Computed values

ZnC2 [P-6m2] by LDA => density 4.63 g/cm³, states at Fermi level 0.08 per eV per atom
Zr2BrCl [R3m] by HSE06 => theoretical band gap 0.00 eV
TiHfCN [P4/mmm] by PBEsol => lowest optical phonon at the zone centre (negative if imaginary) 226.8 cm⁻¹, resistivity from phonons at 300 K (in the basal plane) 14.64 μΩ cm, resistivity from phonons at 300 K (along c) 14.73 μΩ cm, electron-phonon coupling constant λ 0.482, electrons' mean free path at 300 K 7.420 nm
ScGa3N4 [Cm, #8] by PBEsol => shear modulus (Hill average) 74.49 GPa, Young's modulus (Hill average) 195.2 GPa, highest zone-centre vibration of the computed cell 683.5 cm⁻¹, Poisson's ratio (Hill average) 0.310, longitudinal speed of sound in a polycrystal 7.128 km/s, transverse speed of sound in a polycrystal 3.738 km/s
hcp Re, at 6 GPa by PBEsol => change in volume -1.437 %
rock-salt CdO by LDA (remark: doubtful) => density of states within about 0.4 eV of the Fermi level 0.042 states/eV per atom
Ca3Co2O5Br2 [I4/mmm, #139] by r²SCAN+rVV10 => volume 15.2 Å³/atom
GaBr [Fm-3m] by r²SCAN+rVV10 => density 4.18 g/cm³, cohesive energy 2.71 eV/atom
NiAs-type ScTe by PBEsol => resistivity from phonons at 300 K (in the basal plane) 57.51 μΩ cm, resistivity from phonons at 300 K (along c) 35.95 μΩ cm, electron-phonon coupling constant λ 0.377, electrons' mean free path at 300 K 4.043 nm
antifluorite Rb2S [Fm-3m], +2.25% uniaxial strain along [001], other dimensions held by rSCAN (remark: doubtful) => hole mass (harmonic mean over directions) 2.784 m_e
TlICl [C2/c, #15] by r²SCAN+rVV10 => density 5.53 g/cm³, energy above competing phases 66 meV/atom, cohesive energy 2.45 eV/atom
hcp Mg [P63/mmc] by PW91 => lowest optical phonon at the zone centre (negative if imaginary) 94.11 cm⁻¹
GaBr2O4(ClO2) [P21/m, #11] by r²SCAN => magnetic moment 0.00 μB/atom
ScAlF6 [R-3, #148] by HSE06 => theoretical least direct gap 9.41 eV
YAu2 [I4/mmm, #139] by PBEsol => theoretical band gap 0.00 eV
BeAlB [F-43m, #216] by HSE06 => theoretical band gap 0.24 eV
Y2TcRu2Al [C2/m, #12], wavelength: 450, thickness: 10 by PBEsol, for the best-conducting or the mean polarisation => energy of the lowest plasmon for the best-conducting or the mean polarisation 15.66 eV
SiB2O5 [C2] by r²SCAN+rVV10 => density 1.96 g/cm³, energy above competing phases 59 meV/atom, cohesive energy 6.66 eV/atom
FeCo4Ge3 [Im-3m, #229] by r²SCAN => largest atomic moment 3.10 μB, magnetisation 0.99 T, size of the spin polarisation at Fermi level 100 %, lead of parallel spins over the best other order 167.8 meV per magnetic atom
Th2CN [I41/amd] by r²SCAN => density 11.06 g/cm³, cohesive energy 7.17 eV/atom, states at Fermi level 0.33 per eV per atom
NaSnBr3 [Cc, #9] by r²SCAN+rVV10 => density 3.90 g/cm³, cohesive energy 3.00 eV/atom
SrHgCl4 [I-42m, #121] by r²SCAN+rVV10 => theoretical band gap 2.79 eV
InGa2AlAs4 [I-42m, #121] by PBEsol => lowest optical phonon at the zone centre (negative if imaginary) 64.91 cm⁻¹, mean lattice thermal conductivity at 300 K 18.07 W/(m K), lattice thermal conductivity across the c axis at 300 K 18.66 W/(m K), lattice thermal conductivity along the c axis at 300 K 16.90 W/(m K), mean lattice thermal conductivity at 300 K with a single isotope of each element 18.20 W/(m K)
CsBaBi [P-62m, #189] by HSE06 => theoretical band gap 0.68 eV
Cs2PdI2Cl4 [I4/mmm, #139] by HSE06 => theoretical least direct gap 1.82 eV
K3Co(OH)6 [R-3c] by HSE06 => theoretical band gap 5.14 eV
Fe3Co4Si [I4/mmm, #139] by r²SCAN => density 7.97 g/cm³, energy above competing phases 14 meV/atom, cohesive energy 5.00 eV/atom, states at Fermi level 0.23 per eV per atom
GaB4N5 [R3m, #160], +1% biaxial strain in the (10-10) plane by PBEsol => theoretical band gap 1.97 eV
Si7C4Ge3 [R3m], P substituting for C (site 4 of 4), 25% P by GFN1-xTB (tight binding) => density of states within about 0.4 eV of the Fermi level 0.198 states/eV per atom
BN [F-43m], +1.5% biaxial strain in the (001) plane by PET-OMat-S+D3(BJ) (machine-learned potential) => volume 6.0 Å³/atom [measured: unstrained BN (F-43m): volume = 5.91 Å³/atom (diffraction)]
KZnAs [P63/mmc, #194] by HSE06 => theoretical band gap 1.16 eV
Ac2MnPdO6 [P21/c] by r²SCAN+U => largest atomic moment 3.74 μB, magnetisation 0.00 T, lead of parallel spins over the best other order -56.2 meV per magnetic atom